Computed values

substitutional Sn on the Ge site at the TiGe$_2$(010)/Ge(001) interface, 1.24×10¹⁴ per cm² by HSE06 (remark: the contact is strongly strained; an idealized interface; the same calculation in r2SCAN failed its lab check) => segregation energy (from the interior of Ge) -0.32 eV, segregation energy (from the interior of TiGe2) -0.35 eV, partition energy (inside TiGe2 less inside Ge) 0.04 eV
titanium tungsten nitride (Ti$_3$WN$_4$) [I-43m] by r²SCAN => density 8.23 g/cm³, cohesive energy 6.63 eV/atom, states at Fermi level 0.07 per eV per atom
orthorhombic Pd$_3$S (110)/tetragonal AgInS$_2$ (101) interface by r²SCAN+rVV10 => shortest distance across 2.29 Å, interface dipole -0.43 eV
NiSi$_2$/Si (001) Schottky junction, with segregated Mg by r²SCAN => interface energy 0.44 J/m²
ZnV3O7 [Pnma] by r²SCANh => volume 12.1 Å³ per atom
LaZn2Ge2 [P4/nmm] by r²SCAN => elastic constant (C11) 107 GPa, elastic constant (C12) 65.1 GPa, elastic constant (C13) 59.1 GPa, elastic constant (C33) 130 GPa, elastic constant (C44) 51.6 GPa, elastic constant (C66) 30.3 GPa
CH$_{10}$AlFN$_2$O$_6$P$_2$ [Cmcm] by r²SCAN and r²SCAN+rVV10 => highest polar longitudinal frequency 3276 cm-1
strontium manganese oxide (Sr$_2$MnO$_4$) [P2$_1$/c] by r²SCAN+U => bulk over shear modulus 2.54, longitudinal sound speed 5.12 km/s, transverse sound speed 2.60 km/s, mean sound speed 2.92 km/s, Debye temperature 354 K, minimum lattice thermal conductivity 0.95 W/(m K)
intermetallic Nb$_2$Pd [Fmmm], Ti-for-Nb substitution, 1 in 18 by r²SCAN => lattice constant a 3.604 Å, lattice constant b 4.280 Å, lattice constant c 13.02 Å, mean distance from the doped site to its 12 nearest neighbours 2.896 Å, change in volume per atom -0.266 %
amorphous Ge–Se–S (28 at.% Ge, 37 at.% Se and 35 at.% S) by r²SCAN (remark: a learned potential made the glass) => static dielectric constant 6.602
barium copper sulfide (BaCuS$_3$) [P2$_1$] by r²SCAN+rVV10 => interband ε2 (3 eV) 2.5, interband ε2 (5 eV) 4.9
orthorhombic CaZrO$_3$ [Pnma] by r²SCAN => mean static permittivity 37.4, mean polar phonon 73 meV, mean phonon 40 meV; vs lab value: static permittivity = 28 (perovskite, ceramic)
silver aluminum sulfide (AgAlS$_2$) [R-3m] by PBEsol => theoretical smallest direct gap 2.206 eV; vs lab value: AgAlS2 (chalcopyrite, I-42d): band gap = 3.13 eV
pyrite-type RhS$_2$ by r²SCAN => field gradient Vzz (Rh) -2.41 ×10²¹ V/m², field gradient's asymmetry (Rh) 0.05, field gradient Vzz (S) 15.2 ×10²¹ V/m², field gradient's asymmetry (S) 0.01, quadrupole coupling size (S) 25.5 MHz, highest NQR line (S) 12.7 MHz
strontium palladium silver antimonide (SrPdAgSb$_2$) [I-4m2] by r²SCAN+rVV10 => permittivity at 633 nm (ε1) -2.4, permittivity at 633 nm (ε2) 12
C$_2$N$_2$S [Pbca], +2% biaxial strain in the (100) plane by r²SCAN+D3(BJ) => electron effective mass 1.68 electron masses
BeCN$_2$ [I-42d], mobile electrons by r²SCAN + SOC => highest power factor over relaxation time (300 K) 8.6 ×10¹⁰ W/(m K² s), highest power factor over relaxation time (600 K) 28 ×10¹⁰ W/(m K² s), highest power factor over relaxation time (900 K) 44 ×10¹⁰ W/(m K² s)
Ti$_2$Fe$_2$CoRhAl$_2$ [P-4m2] by r²SCAN => quadrupole coupling size (Co) 5.87 MHz, highest NQR line (Co) 1.26 MHz, field gradient Vzz (Rh) 1.04 ×10²¹ V/m², field gradient's asymmetry (Rh) 0.00, field gradient Vzz (Al) 0.22 ×10²¹ V/m², field gradient's asymmetry (Al) 0.97
rubidium magnesium fluoride (Rb$_4$MgF$_6$) [R-3c] by r²SCAN => volume 18.8 Å³ per atom
KLiPO$_3$F·H$_2$O [P2$_1$/c] by r²SCAN => electrons per atom (filled shells, K 3p) 6.0, band centre from the valence band top (filled shells, K 3p) -11.03 eV, electrons per atom (filled shells, H 1s) 0.4, band centre from the valence band top (filled shells, H 1s) -6.56 eV, electrons per atom (filled shells, P 3p) 1.1, band centre from the valence band top (filled shells, P 3p) -4.50 eV
chalcopyrite AgInSe$_2$, Si-for-In substitution, 1 in 10 by HSE06 => theoretical widest gap near the Fermi level 0.945 eV, theoretical gap between filled and empty levels 0.000 eV; vs lab value: undoped AgInSe2 (I-42d): band gap = 1.19 eV (optical transmission edge)
Fd-3m LaRh2(110) on P-4m2 InGaSb2(100) [zincblende (110)], fit 2 by r²SCAN+rVV10 => shortest distance across 2.58 Å, interface dipole -0.766 eV
intermetallic La$_6$Co$_{13}$Tl [I4/mcm] by r²SCAN => mean Bader charge (La) 1.05 e, mean Bader charge (Co) -0.33 e, mean Bader charge (Tl) -2.01 e
Ca$_4$GeTe$_2$S$_3$ [C2], -0.8% uniaxial strain along [100] by SevenNet-l3i5 (machine-learned potential) => volume 27.0 Å³ per atom